DFT results

When K3TlF4 (No. 139) is calculated with r²SCAN, the theoretical band gap Eg is 4.44 eV.
When Au2AgSn (P-6m2) is calculated with vdW-DF-cx, the theoretical band gap Eg is 0.00 eV.
When Sc2In2GaN5 (No. 160) is calculated with optB88-vdW, the theoretical band gap Eg is 1.02 eV.
We ran r2SCAN+rVV10 on SrZnBi2 (I4/mmm) and found that its theoretical band gap Eg is 0.00 eV.
When cubic aluminum phosphide ((110) in-plane biaxial strain of +1.6%, no out-of-plane cell relaxation) is calculated with PBE, the theoretical band gap Eg is 1.56 eV. Measurements on unstrained AlP (F-43m) find a band gap of 2.5 eV (300 K).
When rock-salt barium telluride ((110) in-plane biaxial strain of -2%) is calculated with HSE06@PBE, the theoretical band gap Eg is 2.05 eV.
When CsSnBi (No. 44) is calculated with PBE0, the theoretical band gap Eg is 1.68 eV.
When Ga2AlB3N6 (No. 156) is calculated with PBE, the theoretical band gap Eg is 2.74 eV.
When L12 Pt3Sn is calculated with WC, the theoretical band gap Eg is 0.00 eV.
When rock-salt barium oxide (No. 225) is calculated with HSE06, the theoretical band gap Eg is 3.32 eV. Experiment gives it a band gap of 3.95 eV.
When NaNbTe2 (No. 194) is calculated with HSE06, the theoretical band gap Eg is 0.87 eV.
We ran r²SCAN on ScMg2 (Cmmm) and found that its theoretical band gap Eg is 0.00 eV.
When BeGa2S4 (I-4) is calculated with HSE06, the theoretical band gap Eg is 3.90 eV.
When Li4GeO3(O2) (Pmn21) is calculated with HSE06, the theoretical band gap Eg is 3.08 eV.
We ran HSE06 on AgAsTeO6 (P312) and found that its theoretical band gap Eg is 2.12 eV.
When K2CaP4O12 (No. 82) is calculated with r²SCAN, the theoretical band gap Eg is 6.61 eV.
We ran r²SCAN on GdHS2 (No. 11) and found that its theoretical band gap Eg is 2.46 eV.
We ran PBE on dicalcium nitride (No. 166) (under an applied pressure of 2 GPa) and found that its theoretical band gap Eg is 0.00 eV.
When Na4HfMo4O16 (No. 88) is calculated with HSE06, the theoretical band gap Eg is 5.10 eV.
We ran HSE06 on CsGeIBr2 (Amm2) and found that its theoretical band gap Eg is 1.12 eV.
When Ca2NF (Fd-3m) is calculated with HSE06, the theoretical band gap Eg is 3.00 eV.
We ran HSE06 on LiCuHgCl4 (No. 82) and found that its theoretical band gap Eg is 2.23 eV.
We ran HSE06 on ZnTa2S4 (No. 58) and found that its theoretical band gap Eg is 0.55 eV.
We ran r²SCAN on MoRe2B2 (No. 127) and found that its theoretical band gap Eg is 0.00 eV.
We ran HSE06 on KCdAs (No. 129) and found that its theoretical band gap Eg is 0.89 eV.
We ran GW (G₀W₀@PBE) on antifluorite lithium telluride (uniaxial strain ε = -1.2% along [111]) and found that its theoretical band gap Eg is 3.56 eV.
We ran HSE06@PBE on r-BN (R3m) and found that its theoretical band gap Eg is 5.36 eV. In experiments on it, the optical gap is 5.95 eV (3-layer polytype, 8 K, micro-photoluminescence).
When wurtzite ZnO (P63mc) is calculated with GW (G₀W₀@PBE), the theoretical band gap Eg is 1.74 eV. In experiments on it, the band gap is 3.35 eV (300 K).
When NbFeAs (No. 62) is calculated with r²SCAN, the theoretical band gap Eg is 0.00 eV.
When ScTiNbO6 (No. 102) is calculated with HSE06, the theoretical band gap Eg is 3.64 eV.
We ran GW (G₀W₀@r2SCAN) on Bi2TeS2 (No. 160) (start: r²SCAN) and found that its theoretical band gap Eg is 1.35 eV.
We ran PBEsol on AgSn2 (No. 225) and found that its theoretical band gap Eg is 0.00 eV.